formula; symmetry; case; theory; remark; result; observed
MgMn2F6; P42/mnm, no. 136; evaluated at temperature T = 300 K; r2SCAN+U; -; "lattice thermal conductivity 6.7 W/(m K); isotopically pure lattice thermal conductivity 6.7 W/(m K); lattice thermal conductivity in 100 nm grains 5.2 W/(m K); lattice thermal diffusivity 2.3 mm²/s; isochoric heat capacity 2.86 MJ/(m³ K); heat capacity weighted anharmonic linewidth percent of frequency 2.5"; -
Sr3WN3; P63/m, no. 176; -; r2SCAN; -; states at the Fermi level 0.12 per eV per atom; -
Nb2AlSb3; P-4m2, no. 115; neutral He at an interstitial site (He_i), 24 atoms per supercell; PBEsol; -; density of states within about 0.4 eV of the Fermi level 0.277 states/eV per atom; -
Heusler YPd2Sn; -; -; PBEsol; -; energy of formation -0.90 eV per atom; -
C16H14K2N6O5; C2, no. 5; -; r2SCAN+rVV10; -; "elastic constant (C11) 29.7 GPa; elastic constant (C12) 11.2 GPa; elastic constant (C13) 10.1 GPa; elastic constant (C22) 25.0 GPa; elastic constant (C23) 16.0 GPa; elastic constant (C33) 19.7 GPa"; -
NiBiO4; I41md; -; MACE-MPA-0 (machine-learned potential); -; lowest optical phonon at the zone centre (negative if imaginary) 86.64 cm⁻¹; -
orthorhombic Li3AlF6; -; Be replacing Al (Be_Al); r2SCAN with HSE06 band edges; further charges may be stable; "unpaired electrons (charge 0) 1; unpaired electrons (charge -1) 0.00"; -
Sr2MnNpO6; P21/c, no. 14; -; r2SCAN+U; -; net moment 0.60 μB per atom; -
CaCuAl; P4/nmm, no. 129; -; PBEsol; -; "lowest optical phonon at the zone centre (negative if imaginary) 121.0 cm⁻¹; resistivity from phonons at 300 K (in the basal plane) 7.539 μΩ cm; resistivity from phonons at 300 K (along c) 35.66 μΩ cm; electron-phonon coupling constant λ 0.282; electrons' mean free path at 300 K 11.77 nm"; -
InGa2BSb4; Pm, no. 6; (001) biaxial strain, ε_∥ = +3%, ε_⊥ = 0; MACE-MPA-0 (machine-learned potential); -; lowest optical phonon at the zone centre (negative if imaginary) 42.06 cm⁻¹; -
Li6Ru2O7; P-1, no. 2; -; r2SCAN; -; net moment 0.27 μB per atom; -
La3Te4; I-43d; -; LDA; -; lattice constant a 9.450 Å; a = 9.628 Å (diffraction)